Simulation summary

PBEsol run on Tl2SbBi (R3m) finished: near-Fermi-level density of states (DOS, window half-width ≈ 0.4 eV) = 0.213 states/eV per atom, energy relative to the P-4m2 ordering = 0.465 meV per atom
r2SCAN run on Fe4CoNi (P2/m) finished: near-Fermi-level density of states (DOS, window half-width ≈ 0.4 eV) = 0.714 states/eV per atom, near-EF spin polarization = -63.35 %, largest atomic spin magnetic moment = 2.967 μB
HSE12 run on Ag5Ge (Amm2) finished: near-Fermi-level density of states (DOS, window half-width ≈ 0.4 eV) = 0.279 states/eV per atom
PBEsol run on L12 CrPt3 finished: near-Fermi-level density of states (DOS, window half-width ≈ 0.4 eV) = 1.072 states/eV per atom, near-EF spin polarization = 61.57 %, largest atomic spin magnetic moment = 2.702 μB; vs observed: ordered moment = 2.88 μB (for Cr, polarized neutron diffraction)